Computed values

AgLa2Sn2 [C2/m] / r2SCAN meta-GGA / cell volume per atom 28.7 Å^3/atom
LaO5RhSi [C2/c], no spin / r2SCAN meta-GGA / cell volume per atom 12.3 Å^3/atom
CdF6Mo [R-3] / r2SCAN+U / cell volume per atom 14.8 Å^3/atom
As4Ge3 [P-43m] / r2SCAN meta-GGA / cell volume per atom 23.3 Å^3/atom
HfMgAl2 [P4/mmm] / optB88-vdW / cell volume per atom 18.3 Å^3/atom
Co3Ni4 [I4/mmm] / r2SCAN meta-GGA / cell volume per atom 10.6 Å^3/atom
half-Heusler AuScSn [F-43m], -3% uniaxial strain along [001] / PET-OMat-S (machine-learned potential) / cell volume per atom 22.8 Å^3/atom; vs experiment: unstrained AuScSn (F-43m): volume = 22.04 Å³/atom (diffraction)
AuIn [C2/m] / GGA-PBEsol / cell volume per atom 21.7 Å^3/atom
NiPtSi4Zr2 [Pm], +1.5% biaxial strain in the (100) plane / PET-OMat-S (machine-learned potential) / cell volume per atom 16.3 Å^3/atom
Bi2CaIn2Sn [Pmc21] / GGA-PBEsol / cell volume per atom 29.5 Å^3/atom
Pd6TlV [P4/mmm] / r2SCAN meta-GGA / cell volume per atom 15.5 Å^3/atom
Ge2Si [I41/amd] / MS2 / cell volume per atom 21.8 Å^3/atom